Calculated properties

At the HSE level, MgGa2Ge2O8 in P21/c shows a calculated least direct gap of 4.98 eV and a density of 4.35 g/cm³.

At the r2SCAN+rVV10 level, SrHg2O2 in C2/m shows a calculated least direct gap of 2.06 eV.

At the r2SCAN+rVV10 level, Cs6PtS2 in Pnma shows a calculated least direct gap of 2.51 eV.

At the HSE06+D3 level, r-BN shows a calculated least direct gap of 6.14 eV, a density of 2.34 g/cm³ and an energy above competing phases of 29 meV/atom. As measured, it has a density of 2.25 g/cm³ (rhombohedral). As measured, BN (hexagonal layered, P63/mmc) has a smallest direct gap of 6.36 eV (film, 300 K, photocurrent excitation spectroscopy).

According to r2SCAN+U, NaCo2O4 in C2/m has a calculated least direct gap of 1.45 eV.

At the HSE level, Lu3GaZr2F20 in P1 shows a calculated least direct gap of 8.29 eV.

At the HSE level, CsLa2CuTeS3 in Cmcm shows a calculated least direct gap of 2.38 eV.

According to HSE, Cs2KTlCl6 in Fm-3m has a calculated least direct gap of 3.80 eV.

According to HSE, TiGeF6 in R-3 has a calculated least direct gap of 3.92 eV.

At the r²SCAN level, MoO3 in P31c shows a calculated least direct gap of 2.80 eV. Experiment gives MoO3 (orthorhombic alpha-MoO3, Pnma) a smallest direct gap of 3.2 eV (nanostructure, diffuse reflectance spectroscopy).

According to r2SCANh, LiBaTaSe4 in I222 has a calculated least direct gap of 2.59 eV and a density of 5.00 g/cm³.

At the r²SCAN level, Na4CuO4 in P-1 shows a calculated least direct gap of 0.95 eV.